Experimental results

Q: What cell volume has been measured for Cd (hcp, P63/mmc, 2 atoms per cell, 293 K)?
A: 43 Å³.

Task: give the experimental result for Hf2S (P63/mmc, Z = 2, X-ray diffraction).
Answer: cell volume 116 Å³

Q: What cell volume has been measured for ZrTe6Cl6 (Pbcm, Z = 4, diffraction)?
A: 1570 Å³.

Q: What cell volume has been measured for CdGa2Se4 (I-4, Z = 2, diffraction)?
A: 354 Å³.

Q: What cell volume has been measured for LiFeP (tetragonal Cu2Sb type, P4/nmm, Z = 2, powder X-ray diffraction)?
A: 82 Å³.

Task: give the experimental result for InP2H5O7 (P63mc, Z = 2, 293 K, diffraction).
Answer: cell volume 339 Å³

Task: give the experimental result for BaTiO3 (cubic perovskite, Pm-3m, 5 atoms per cell, phase stable above 393 K).
Answer: cell volume 65 Å³

Task: give the experimental result for PbFe12O19 (magnetoplumbite, P63/mmc, 64 atoms per cell).
Answer: cell volume 687 Å³

Q: What cell volume has been measured for K2Cr3Cl2F6 (P21/c, 26 atoms per cell, 293 K, diffraction)?
A: 453 Å³.

Task: give the experimental result for Te2Br (Pnma, 24 atoms per cell, diffraction).
Answer: cell volume 768 Å³

Task: give the experimental result for La3SiAgS7 (P63, 24 atoms per cell, 293 K, diffraction).
Answer: cell volume 544 Å³

Q: What cell volume has been measured for TmCrO3 (Pnma, Z = 4, powder XRD)?
A: 216 Å³.

Task: give the experimental result for Mg8B5IN10 (Imma, 96 atoms per cell, diffraction).
Answer: cell volume 1420 Å³

Task: give the experimental result for CaScBO4 (Pnma, Z = 4, 296 K, diffraction).
Answer: cell volume 326 Å³

Q: What cell volume has been measured for CaSiN2 (Pbca, Z = 16, 150 K, X-ray diffraction)?
A: 775 Å³.

Q: What cell volume has been measured for KAu2 (P63/mmc, 12 atoms per cell, diffraction)?
A: 268 Å³.

Q: What cell volume has been measured for Sr5NbN5 (Pbcm, 44 atoms per cell, diffraction)?
A: 846 Å³.

Task: give the experimental result for TbIO (P4/nmm, 6 atoms per cell).
Answer: cell volume 143 Å³

Task: give the experimental result for Co3BiC9O9 (P63mc, Z = 2, diffraction).
Answer: cell volume 778 Å³

Q: What cell volume has been measured for TiAl2O5 (alloy, Cmcm, 32 atoms per cell, diffraction)?
A: 327 Å³.

Task: give the experimental result for MnB (Cmcm, Z = 4, single crystal, single-crystal X-ray diffraction).
Answer: cell volume 68 Å³

Q: What cell volume has been measured for BaSeO4 (Pnma, Z = 4, 293 K, diffraction)?
A: 375 Å³.

Q: What cell volume has been measured for Bi (As type, R-3m, 6 atoms per cell, hexagonal axes, X-ray diffraction)?
A: 211 Å³.

Q: What cell volume has been measured for KAl3(SO4)2(OH)6 (alunite, R-3m, hexagonal axes, 78 atoms per cell, synthesized at 450 C, 105% of stoichiometric water)?
A: 732 Å³.

Q: What cell volume has been measured for W (β (A15), Pm-3n, 8 atoms per cell)?
A: 128 Å³.

Task: give the experimental result for ErZn5 (P63/mmc, 36 atoms per cell, diffraction).
Answer: cell volume 622 Å³

Task: give the experimental result for GaH11C4S2N2 (P21/c, 80 atoms per cell, 298 K, diffraction).
Answer: cell volume 799 Å³

Q: What cell volume has been measured for Cl2 (Cmce, Z = 4, 22 K, neutron powder profile refinement)?
A: 220 Å³.

Task: give the experimental result for Ti2CdC (P63/mmc, Z = 2).
Answer: cell volume 120 Å³

Q: What cell volume has been measured for ThS (NaCl type, Fm-3m, Z = 4, 298 K)?
A: 184 Å³.

Task: give the experimental result for PtAs2 (C2 (pyrite type), Pa-3, 12 atoms per cell, diffraction).
Answer: cell volume 211 Å³

Task: give the experimental result for LiCu3TiS4 (P-43m, Z = 1, single crystal, 293 K, single-crystal X-ray diffraction).
Answer: cell volume 167 Å³